sodium iodate (NaIO$_3$) (space group Pnma)
functional: r2SCAN meta-GGA
V/N: 14.8 Å³/atom
observed: volume = 14.94 Å³/atom (diffraction)

alpha-silicon nitride, Fe in an interstitial position (Fe$_\text{i}$)
functional: r²SCAN with HSE06 band edges
remark: further charges may be stable
no-phonon line energy for electron trapping by the defect in charge state +2: 4.35 eV
reorganisation energy λ for electron capture by a centre of charge +2: 0.64 eV
mean phonon energy of the q → q − 1 electron-capture transition with q = +2: 76 meV
classical electron capture barrier for charge state +2: 5.34 eV
emission peak energy for radiative electron capture in charge state +2: 3.71 eV
emission linewidth at room temperature for electron capture by the +2 charge state: 0.55 eV

TiZrCa$_2$Si$_2$O$_{10}$ (space group P$\bar{1}$), Si vacancy defect (VSi)
functional: r²SCAN with HSE06 band edges
remark: further charges may be stable
emission linewidth at room temperature for electron capture by the -3 charge state: 0.73 eV

Sr$_2$BaGe$_3$O$_9$ (space group P$\bar{1}$)
functional: r2SCAN meta-GGA
B/G: 1.97
longitudinal speed of sound: 4.90 km/s
transverse elastic wave velocity v$_t$: 2.69 km/s
mean sound velocity v$_m$: 3.00 km/s
Θ$_D$: 358 K
minimum lattice thermal conductivity κ$_{min}$: 0.92 W m-1 K-1

ScAgSb$_2$ (scandium silver antimonide) (space group P4/nmm)
functional: r2SCAN meta-GGA
Sb 5p orbital occupancy per atom: 3.7
occupied Sb 5p band center relative to the Fermi level: -3.11 eV

Mn-Ir compound MnIr$_4$ (space group I4/m)
functional: DFT (PBEsol)
bulk resistivity at room temperature: 20.0 μΩ-cm

Cs2CuMnSe4 (space group Fddd)
functional: r²SCAN+rVV10
electronic density of states at the Fermi level N(E$_F$): 0.076 per eV per atom

Pd$_3$Se (palladium selenide) (space group Cmcm)
functional: HSE06 hybrid DFT
magnetic moment per atom: 0.00 μ_B/atom

Sc$_2$SiS (space group Cmcm)
functional: r2SCAN meta-GGA
reflectance at 450 nm: 36 %
reflectance at 550 nm: 37 %
reflectance at 633 nm: 43 %
reflectance at 650 nm: 43 %

Na$_2$KAt$_3$ (space group I4/mmm)
functional: r²SCAN+rVV10
E_above_hull: 22 meV/atom
density ρ: 5.01 g/cm³
formation energy per atom including spin-orbit coupling: -1.201 eV/atom

ZnNa$_2$Po$_2$ (space group Ibam)
functional: r²SCAN+rVV10
Zn quadrupolar coupling constant C$_Q$ (absolute value): 2.05 MHz
highest-frequency Zn NQR line: 0.587 MHz
zz component of the Po electric-field-gradient tensor in its principal axis system: -48.7 ×10²¹ V/m²
η$_Q$(Po): 0.27

BaFeAgP (barium iron silver phosphide) (space group P4/nmm)
functional: r2SCAN meta-GGA
zz component of the Ag electric-field-gradient tensor in its principal axis system: 14.4 ×10²¹ V/m²
η$_Q$(Ag): 0.01
zz component of the P electric-field-gradient tensor in its principal axis system: 0.38 ×10²¹ V/m²
η$_Q$(P): 0.64

Ag$_2$PbSnBr$_6$ (silver lead tin bromide) (space group R$\bar{3}$)
functional: r²SCAN+rVV10
occupied Sn 5s band centre relative to the VBM: -5.30 eV
Sn 5p orbital occupancy per atom: 1.5
Br 4p orbital occupancy per atom: 5.4
occupied Br 4p band centre relative to the VBM: -2.70 eV

Li2Mg2PdCuSn2 (space group P-4m2)
functional: r2SCAN meta-GGA
Sn 5p orbital occupancy per atom: 3.9
occupied Sn 5p band center relative to the Fermi level: -3.01 eV

Zr-Pd-In compound ZrPdIn (space group P6$_3$/mmc)
functional: r2SCAN meta-GGA
remark: metallic, and in good metals electrons carry most of the heat
B/G: 2.78
longitudinal speed of sound: 4.53 km/s
transverse elastic wave velocity v$_t$: 2.23 km/s
mean sound velocity v$_m$: 2.51 km/s
Θ$_D$: 280 K
minimum lattice thermal conductivity κ$_{min}$: 0.70 W m-1 K-1

Zr3PtCu2Al3 (space group P-62m)
functional: r2SCAN meta-GGA
energy of the highest-frequency phonon mode: 45 meV